Calculations on Au2La3O (C2/c, monoclinic) with DFT (r2SCAN) yield an optical dielectric constant (real part, 633 nm) of -5.5 and an imaginary part of the relative permittivity at 633 nm of 10. With DFT (r2SCAN), we obtain for Pt3Ni4Co (P4/mmm, tetragonal) a net spin moment of 0.78 μ_B/atom. With r2SCAN+rVV10, we obtain for K2MgS2 (Ibam) an electron band mass of 0.34 m_0. With DFT (r2SCAN), we obtain for MgTi4N2S (P-6m2) a shear modulus of 93.6 GPa, a modulus of elasticity in tension of 228 GPa, a Poisson coefficient of 0.22, a mass density of 4.27 g/cc, a B of 135 GPa and a universal anisotropy factor AU of 0.02. With r2SCAN+rVV10 with HSE06 band edges, we obtain for F-43m ZnTe(111)B on P-3m1 CaI2(0001) a VBM of ZnTe relative to CaI2 of 2.19 eV and a CBM of ZnTe relative to CaI2 of -0.0553 eV. Calculations on ZrPbP2O8 (P-3m1, trigonal) with MS-PBEl yield a volume of 14.7 Å3/atom. With MACE-MPA-0 (machine-learned potential), we obtain for Zr3SiSe (Cmcm, orthorhombic) a minimum optical phonon frequency ω_min at the Γ point (imaginary modes negative) of 59.73 cm-1. With DFT (r2SCAN), we obtain for a neutral vacancy on the Nb sublattice (V_Nb) in Pd5NbMg4 (P4/mmm, tetragonal) (40 atoms per supercell, pure elements as reference) a formation energy E_f of 1.87 eV. Calculations on SnAl2Br8 (C2/m, monoclinic) with r2SCAN+rVV10 yield a Vzz(Al) of -1.34 ×10²¹ V/m², a quadrupole asymmetry parameter for aluminum of 0.26, an absolute value of the nuclear quadrupole coupling constant of aluminum of 4.76 MHz, a highest Al NQR frequency of 1.41 MHz, a Vzz(Sn) of -3.03 ×10²¹ V/m² and a quadrupole asymmetry parameter for tin of 0.41. Calculations on In5ScCa4 (P4/mmm, tetragonal) with DFT (r2SCAN) (remark: metallic, and in good metals electrons carry most of the heat) yield a K/G of 1.78, a longitudinal acoustic velocity of 3.94 km s⁻¹, a transverse elastic wave velocity vt of 2.23 km s⁻¹, a Debye velocity of 2.48 km s⁻¹, a characteristic Debye temperature Θ of 246 K and a minimum phonon thermal conductivity of 0.52 W/(m·K). Calculations on Pt7VGe2 (I4/mmm, tetragonal) with DFT (r2SCAN) yield a nearest-neighbour bond length d(Pt–Ge) of 2.53 Å, a nearest-neighbour spacing d(Pt–Pt) of 2.77 Å and a nearest-neighbour bond length d(V–Pt) of 2.77 Å. Calculations on rock-salt neodymium monosulfide with DFT (r2SCAN) yield an intraband plasma frequency of 6.77 eV, a root mean square (RMS) electron velocity on the Fermi surface of 9.58 ×10⁵ m/s and a resistivity–mean free path product (ρλ) of 10.8 ×10⁻¹⁶ Ω m². With r2SCAN+rVV10 with HSE06 band edges, we obtain for a N-for-Te substitution (N_Te) in InScTe3 (Cmc21, orthorhombic) (4a (0, 0.4, 0.69)) an acceptor ionization energy (0/−1) of 0.03 eV and a transition level ε(0/−1) measured down from the CBM of 1.13 eV. With r2SCAN+U, we obtain for MoCrAlO6 (P42nm, tetragonal) (300 K) an intragranular κ_lat along the a axis (grain size 100 nm) of 10 W/(m·K), an intragrain lattice thermal conductivity along b for a grain size of 100 nm of 10 W/(m·K) and a κL ∥ c (within one 100 nm grain) of 9.3 W/(m·K). With DFT (r2SCAN), we obtain for Sc2CSe (R-3m, rhombohedral) a g(EF) of 0.050 per eV per atom. Calculations on AlRh2Ta (I4/mmm, tetragonal) with MACE-MPA-0 (machine-learned potential) yield an incompressibility of 241 GPa. With DFT (LDA), we obtain for Al3Cu6SrBa2 (C2/m, monoclinic) (remark: doubtful: it includes the strain energy of another functional's geometry) a formation energy of -0.19 eV/atom. Calculations on Ag3SnTe3 (R-3) with r2SCAN+rVV10 yield a color coordinate L* of 74, a redness (a*) of -3, a CIELAB yellow-blue coordinate b* of 0.00 and a CIELAB chroma C* of 3. Calculations on calcium stannate (R-3, rhombohedral) ((0001) in-plane biaxial strain of -3%) with DFT-PBEsol (remark: doubtful) yield a hole effective mass mh* harmonically averaged over directions of 2.376 m_0. With DFT (r2SCAN), we obtain for cesium dihydrogen phosphite (P21/c, monoclinic) a volume of 16.2 Å3/atom. Experimentally, it has a volume of 16.09 Å³/atom (150 K, diffraction). With r2SCAN + SOC, we obtain for holes in Ga3YSrO7 (Cmm2, orthorhombic) a Seebeck coefficient at 600 K and a carrier concentration of 1e+18 cm⁻³ of 791 μV/K, a Seebeck coefficient at 600 K and a carrier concentration of 1e+19 cm⁻³ of 593 μV/K, a Seebeck coefficient at 600 K and a carrier concentration of 1e+20 cm⁻³ of 395 μV/K and a Seebeck coefficient at 600 K and a carrier concentration of 1e+21 cm⁻³ of 198 μV/K. With a hybrid's calculation of manganese's light (HSE06 ΔSCF on r2SCAN+U's structure, scaled to measurement), we obtain for ZnZrP2O8 (I-4m2, tetragonal) a photon energy of Mn(II) emission of 2.44 eV. Calculations on Ca4SbNSe (Cmcm, orthorhombic) with r2SCAN+rVV10 yield an avg. Bader charge (Ca) of 1.42 e, an avg. Bader charge (Sb) of -2.06 e, an avg. Bader charge (N) of -2.02 e and an avg. Bader charge (Se) of -1.58 e. With DFT (r2SCAN), we obtain for CoMoTi2 (P4/mmm, tetragonal) an absolute value of the nuclear quadrupole coupling constant of molybdenum of 2.42 MHz, a highest Mo NQR frequency of 0.726 MHz, a Vzz(Co) of 4.47 ×10²¹ V/m², a quadrupole asymmetry parameter for cobalt of 0.00, an absolute value of the nuclear quadrupole coupling constant of cobalt of 45.4 MHz and a highest Co NQR frequency of 9.74 MHz. With r2SCAN+rVV10, we obtain for HgPbCsBr5 (C2/c, monoclinic) an E_hull of 62 meV atom⁻¹, a cohesive energy of 2.59 eV/atom, a mass density of 5.02 g/cc and a SOC-corrected formation energy of -1.048 eV/atom. With DFT (r2SCAN), we obtain for Pt2PdP (Cmcm, orthorhombic) a nearest-neighbour bond length d(Pd–P) of 2.28 Å and a nearest-neighbour bond length d(Pt–P) of 2.32 Å. Calculations on a vacancy on the Cu sublattice (V_Cu) in CdCu2GeSe2S2 (Fmm2, orthorhombic) (in the growth limit that most favours this defect) with r2SCAN with HSE06 band edges yield a formation energy with the Fermi level at midgap of 0.30 eV. With DFT (r2SCAN), we obtain for Zn3LaGe (Cmcm, orthorhombic) an imaginary part of the interband dielectric function at 3 eV of 16 and an imaginary part of the interband dielectric function at 5 eV of 8.2. Calculations on ScYS2 (R-3m, rhombohedral) with DFT (r2SCAN) yield a C11 of 168 GPa, a C12 of 54.9 GPa, a C13 of 82.6 GPa, a C33 of 144 GPa, a C44 of 82.1 GPa and a C14 of 35.0 GPa. Calculations on electrons in the conduction band of BaSCNCl (P21/m, monoclinic) with HSE06 + SOC yield a Seebeck coefficient at 900 K and a carrier concentration of 1e+18 cm⁻³ of -755 μV/K, a Seebeck coefficient at 900 K and a carrier concentration of 1e+19 cm⁻³ of -557 μV/K, a Seebeck coefficient at 900 K and a carrier concentration of 1e+20 cm⁻³ of -360 μV/K and a Seebeck coefficient at 900 K and a carrier concentration of 1e+21 cm⁻³ of -171 μV/K. With r2SCAN + SOC, we obtain for electrons in BaPbSi2O6 (Cmcm) a Seebeck coefficient at 300 K and a carrier concentration of 1e+18 cm⁻³ of -637 μV/K, a Seebeck coefficient at 300 K and a carrier concentration of 1e+19 cm⁻³ of -438 μV/K, a Seebeck coefficient at 300 K and a carrier concentration of 1e+20 cm⁻³ of -242 μV/K and a Seebeck coefficient at 300 K and a carrier concentration of 1e+21 cm⁻³ of -60 μV/K. With r2SCAN with HSE06 band edges, we obtain for interstitial O (O_i) in calcium diselenite (Pbca, orthorhombic) a transition level ε(+1/0) measured from the VBM of 0.99 eV, a donor ionization energy (+1/0) of 3.92 eV, a transition level ε(−1/−2) measured from the VBM of 2.48 eV and a transition level ε(−1/−2) measured down from the CBM of 2.42 eV.